Q: What does r2SCAN meta-GGA give for ErBO3 [C2/c] (at 300 K)?
A: The lattice thermal conductivity (a) is 5.2 W/(m K), the lattice thermal conductivity (b) is 5.2 W/(m K) and the lattice thermal conductivity (c) is 6.3 W/(m K).

Task: estimate the r²SCAN+U result for MgMn5O8 [I-4m2] (at 600 K).
Answer: lattice thermal conductivity 6.7 W/(m K), isotopically pure lattice thermal conductivity 6.7 W/(m K), lattice thermal conductivity in 100 nm grains 4.9 W/(m K), lattice thermal diffusivity 1.9 mm²/s, isochoric heat capacity 3.45 MJ/(m³ K) and heat capacity weighted anharmonic linewidth percent of frequency 3.0

Q: What does r²SCAN+rVV10 give for GaSe₂ [P1] (evaluated at temperature T = 600 K)?
A: The lattice thermal conductivity is 1.9 W/(m K), the isotopically pure lattice thermal conductivity is 1.9 W/(m K), the lattice thermal conductivity in 100 nm grains is 1.5 W/(m K), the lattice thermal diffusivity is 1.2 mm²/s, the isochoric heat capacity is 1.65 MJ/(m³ K) and the heat capacity weighted anharmonic linewidth percent of frequency is 2.9.

Task: estimate the r2SCAN meta-GGA result for La₂OS₂ [Pnma] (evaluated at temperature T = 300 K).
Answer: lattice thermal conductivity 3.1 W/(m K), isotopically pure lattice thermal conductivity 3.1 W/(m K), lattice thermal conductivity in 100 nm grains 2.1 W/(m K), lattice thermal diffusivity 1.9 mm²/s, isochoric heat capacity 1.62 MJ/(m³ K) and heat capacity weighted anharmonic linewidth percent of frequency 2.0

Task: estimate the r2SCAN meta-GGA result for SrMgGe [Pnma] (at 600 K).
Answer: lattice thermal conductivity (a) 1.6 W/(m K), lattice thermal conductivity (b) 1.9 W/(m K) and lattice thermal conductivity (c) 1.3 W/(m K)

Task: estimate the r2SCAN meta-GGA result for Sr₆CaSn(BO₃)₆ [R3̄] (evaluated at temperature T = 600 K).
Answer: lattice thermal conductivity (a) 1.0 W/(m K), lattice thermal conductivity (b) 1.0 W/(m K) and lattice thermal conductivity (c) 1.3 W/(m K)

Task: estimate the r2SCAN meta-GGA result for CaGeF₆ [R3̄] (evaluated at temperature T = 300 K).
Answer: lattice thermal conductivity (a) 1.5 W/(m K), lattice thermal conductivity (b) 1.5 W/(m K) and lattice thermal conductivity (c) 2.0 W/(m K)

Task: estimate the r²SCAN+U result for kagome-staircase nickel orthovanadate (evaluated at temperature T = 600 K).
Answer: lattice thermal conductivity 5.8 W/(m K), isotopically pure lattice thermal conductivity 5.9 W/(m K), lattice thermal conductivity in 100 nm grains 4.2 W/(m K), lattice thermal diffusivity 1.6 mm²/s, isochoric heat capacity 3.54 MJ/(m³ K) and heat capacity weighted anharmonic linewidth percent of frequency 3.3

Q: What does r²SCAN+rVV10 give for gold(I) fluoride (AuF) [Pnma] (evaluated at temperature T = 600 K)?
A: The lattice thermal conductivity (a) is 1.3 W/(m K), the lattice thermal conductivity (b) is 9.6 W/(m K) and the lattice thermal conductivity (c) is 0.93 W/(m K).

Q: What does r²SCAN+rVV10 give for Sr₄SnS₅ [I4] (evaluated at temperature T = 300 K)?
A: The lattice thermal conductivity (a) is 2.2 W/(m K), the lattice thermal conductivity (b) is 2.2 W/(m K) and the lattice thermal conductivity (c) is 2.4 W/(m K).

Q: What does r²SCAN+rVV10 give for MgCdTe₂ [Pm] (evaluated at temperature T = 300 K)?
A: The lattice thermal conductivity (a) is 1.4 W/(m K), the lattice thermal conductivity (b) is 3.7 W/(m K) and the lattice thermal conductivity (c) is 1.6 W/(m K).

Q: What does r2SCAN meta-GGA give for niobium(III) oxide (Nb₂O₃) [R3̄] (evaluated at temperature T = 300 K)?
A: The lattice thermal conductivity (a) is 12 W/(m K), the lattice thermal conductivity (b) is 12 W/(m K) and the lattice thermal conductivity (c) is 14 W/(m K).

Task: estimate the r2SCAN meta-GGA result for CuAlGeS₄ [I4̄] (evaluated at temperature T = 600 K).
Answer: lattice thermal conductivity (a) 4.0 W/(m K), lattice thermal conductivity (b) 4.0 W/(m K) and lattice thermal conductivity (c) 4.2 W/(m K)

Q: What does r2SCAN meta-GGA give for CaZn₂P₂ [P3̄m1] (evaluated at temperature T = 300 K)?
A: The lattice thermal conductivity is 6.3 W/(m K), the isotopically pure lattice thermal conductivity is 6.5 W/(m K), the lattice thermal conductivity in 100 nm grains is 3.9 W/(m K), the lattice thermal diffusivity is 3.2 mm²/s, the isochoric heat capacity is 2.00 MJ/(m³ K) and the heat capacity weighted anharmonic linewidth percent of frequency is 2.4.
When CaZn2P2 (P-3m1) is measured, the thermal conductivity is 3.3 W/(m K) (295 K, experimental lattice thermal conductivity).

Q: What does r2SCAN meta-GGA give for lithium oxide (Li₂O) [Fm3̄m] (evaluated at temperature T = 300 K)?
A: The lattice thermal conductivity is 22 W/(m K), the isotopically pure lattice thermal conductivity is 23 W/(m K), the lattice thermal conductivity in 100 nm grains is 18 W/(m K), the lattice thermal diffusivity is 6.3 mm²/s, the isochoric heat capacity is 3.58 MJ/(m³ K) and the heat capacity weighted anharmonic linewidth percent of frequency is 2.1.

Q: What does r2SCAN meta-GGA give for scandium oxysulfide (Sc₂O₂S) [P3̄m1] (evaluated at temperature T = 600 K)?
A: The lattice thermal conductivity is 6.8 W/(m K), the isotopically pure lattice thermal conductivity is 6.9 W/(m K), the lattice thermal conductivity in 100 nm grains is 5.6 W/(m K), the lattice thermal diffusivity is 2.4 mm²/s, the isochoric heat capacity is 2.89 MJ/(m³ K) and the heat capacity weighted anharmonic linewidth percent of frequency is 2.8.

Q: What does r2SCAN meta-GGA give for holmium monosilicate (Ho₂SiO₅) [P2₁/c] (evaluated at temperature T = 600 K)?
A: The lattice thermal conductivity is 1.6 W/(m K), the isotopically pure lattice thermal conductivity is 1.6 W/(m K), the lattice thermal conductivity in 100 nm grains is 1.5 W/(m K), the lattice thermal diffusivity is 0.54 mm²/s, the isochoric heat capacity is 3.04 MJ/(m³ K) and the heat capacity weighted anharmonic linewidth percent of frequency is 5.1.

Q: What does r²SCAN+rVV10 give for MgMnGa₄Se₈ [P4̄] (evaluated at temperature T = 600 K)?
A: The lattice thermal conductivity is 2.8 W/(m K), the isotopically pure lattice thermal conductivity is 2.8 W/(m K), the lattice thermal conductivity in 100 nm grains is 1.9 W/(m K), the lattice thermal diffusivity is 1.7 mm²/s, the isochoric heat capacity is 1.64 MJ/(m³ K) and the heat capacity weighted anharmonic linewidth percent of frequency is 2.1.

Task: estimate the r2SCAN meta-GGA result for nabimusaite (KCa₁₂Si₄O₁₈(SO₄)₂F) (evaluated at temperature T = 300 K).
Answer: lattice thermal conductivity 1.8 W/(m K), isotopically pure lattice thermal conductivity 1.8 W/(m K), lattice thermal conductivity in 100 nm grains 1.6 W/(m K), lattice thermal diffusivity 0.81 mm²/s, isochoric heat capacity 2.26 MJ/(m³ K) and heat capacity weighted anharmonic linewidth percent of frequency 4.3

Q: What does r2SCAN meta-GGA give for η-uranium(VI) oxide (evaluated at temperature T = 600 K)?
A: The lattice thermal conductivity (a) is 2.3 W/(m K), the lattice thermal conductivity (b) is 2.4 W/(m K) and the lattice thermal conductivity (c) is 1.6 W/(m K).

Q: What does r²SCAN+rVV10 give for RbNaS [P4/nmm] (at 300 K)?
A: The lattice thermal conductivity is 2.0 W/(m K), the isotopically pure lattice thermal conductivity is 2.0 W/(m K), the lattice thermal conductivity in 100 nm grains is 1.5 W/(m K), the lattice thermal diffusivity is 1.4 mm²/s, the isochoric heat capacity is 1.45 MJ/(m³ K) and the heat capacity weighted anharmonic linewidth percent of frequency is 3.4.

Task: estimate the r²SCAN+U result for β-NiUO₄ (evaluated at temperature T = 300 K).
Answer: lattice thermal conductivity 6.8 W/(m K), isotopically pure lattice thermal conductivity 6.8 W/(m K), lattice thermal conductivity in 100 nm grains 5.0 W/(m K), lattice thermal diffusivity 2.5 mm²/s, isochoric heat capacity 2.74 MJ/(m³ K) and heat capacity weighted anharmonic linewidth percent of frequency 3.2

Q: What does r²SCAN+U give for HTB-FeF3 [Cmcm] (at 300 K)?
A: The lattice thermal conductivity (a) is 3.4 W/(m K), the lattice thermal conductivity (b) is 2.8 W/(m K) and the lattice thermal conductivity (c) is 4.3 W/(m K).

Task: estimate the r²SCAN+rVV10 result for Ba₂ZnS₃ [Pnma] (evaluated at temperature T = 300 K).
Answer: lattice thermal conductivity (a) 2.2 W/(m K), lattice thermal conductivity (b) 2.6 W/(m K) and lattice thermal conductivity (c) 1.9 W/(m K)